DFT results

Calculations on YTiSbO₆ (P3̄1c, No. 163) with r2SCAN yield an atomic volume of 13 Å³/atom.

Calculations on Ca₁₂Zn₆Al (Im3̄, No. 204) with r2SCAN yield an atomic volume of 30 Å³/atom.

With r2SCAN, we obtain for alpha-UH₂O₄ an atomic volume of 11 Å³/atom. Experimentally, UH2O4 (Pbca) has a volume of 12.59 Å³/atom (diffraction).

With r2SCAN, we obtain for Pd₈Pt (I4/mmm, No. 139) an atomic volume of 15 Å³/atom.

Calculations on In₂S₃ (C2/m, No. 12) with TM yield an atomic volume of 23 Å³/atom. In experiments on In2S3 (R-3c), the volume is 21.83 Å³/atom (diffraction).

Calculations on ZrIrAgAl (F-43m) with HSE06 yield an atomic volume of 17 Å³/atom.

With AM05, we obtain for InF₃ (R3̄c, No. 167) an atomic volume of 16 Å³/atom. Measurements on it find a volume of 15.19 Å³/atom (diffraction).

With r2SCAN, we obtain for YRuPbSi (P2₁/m, No. 11) an atomic volume of 21 Å³/atom.

Calculations on Sc4Zn3CuSn4 (Imm2) with HSE06 yield an atomic volume of 20 Å³/atom.

With r2SCAN+rVV10, we obtain for Rb2CaCe2Se6 (C2/m) an atomic volume of 34 Å³/atom.

Calculations on Ag₂HgGeSe₄ (I4̄, No. 82) with r2SCAN yield an atomic volume of 27 Å³/atom.

Calculations on CuGe₂As₃ (Cm, No. 8) with HSEsol yield an atomic volume of 21 Å³/atom.

With r2SCAN, we obtain for Na₂SrNpF₈ (I4̄m2, No. 119) an atomic volume of 14 Å³/atom.

With r2SCAN, we obtain for Ru3CuGa4 (R-3m) (at 4 GPa) an atomic volume of 13 Å³/atom.

Calculations on TaNb₂W₂Mo (Cmmm, No. 65) with PBEsol yield an atomic volume of 16 Å³/atom.

With MS0, we obtain for RbGaGeBr₆ (P312, No. 149) an atomic volume of 36 Å³/atom.

With HSE06, we obtain for Cs4H4TeSSe2 (Cm) an atomic volume of 36 Å³/atom.

With PET-OMAD-S (machine-learned potential), we obtain for PdPtS2 (I4122) an atomic volume of 18 Å³/atom.

Calculations on PdCr₆S₈ (R3̄, No. 148) with r2SCAN yield an atomic volume of 18 Å³/atom.

Calculations on Ba2SrIn2As4 (C2/m) (+1.6% biaxial strain in the (001) plane) with r2SCAN yield an atomic volume of 31 Å³/atom.

Calculations on LaPtAu2 (C2/c) (at 4.5 GPa) with AM05 yield an atomic volume of 20 Å³/atom.

Calculations on Hf₃C₂Te₂ (R3̄m, No. 166) with r2SCAN+D4 yield an atomic volume of 19 Å³/atom.

With r2SCAN+rVV10, we obtain for FrLiSe (P4/nmm, No. 129) an atomic volume of 30 Å³/atom.

Calculations on ZnSn4Sb5 (R3m) with r2SCAN+rVV10 yield an atomic volume of 35 Å³/atom.

With r2SCAN+rVV10, we obtain for Cs₂AgPdCl₅ (P4/mmm, No. 123) an atomic volume of 29 Å³/atom.

Calculations on MgLiVO4 (Cmcm) (at 5 GPa) with vdW-DF2 yield an atomic volume of 11 Å³/atom. In the lab, MgLiVO4 (Cmcm) at ambient pressure shows a volume of 10.80 Å³/atom (293 K, diffraction).

Calculations on Zr6AgIn (Pm-3) with SCAN+rVV10 yield an atomic volume of 21 Å³/atom.

Calculations on AgGaS₂ (R3m, No. 160) with vdW-DF3-opt1 yield an atomic volume of 19 Å³/atom. Measurements on AgGaS2 (I-42d) find a volume of 21.30 Å³/atom (diffraction).

Calculations on Y₂PTe (R3m, No. 160) with r2SCAN+rVV10 yield an atomic volume of 26 Å³/atom.

Calculations on In₂SiS (R3̄m, No. 166) with r2SCAN yield an atomic volume of 22 Å³/atom.

With SG4, we obtain for In3Ga2BN6 (P3m1) an atomic volume of 12 Å³/atom.

Calculations on Sr2SnSbAs (P21/m) with r2SCAN+rVV10 yield an atomic volume of 34 Å³/atom.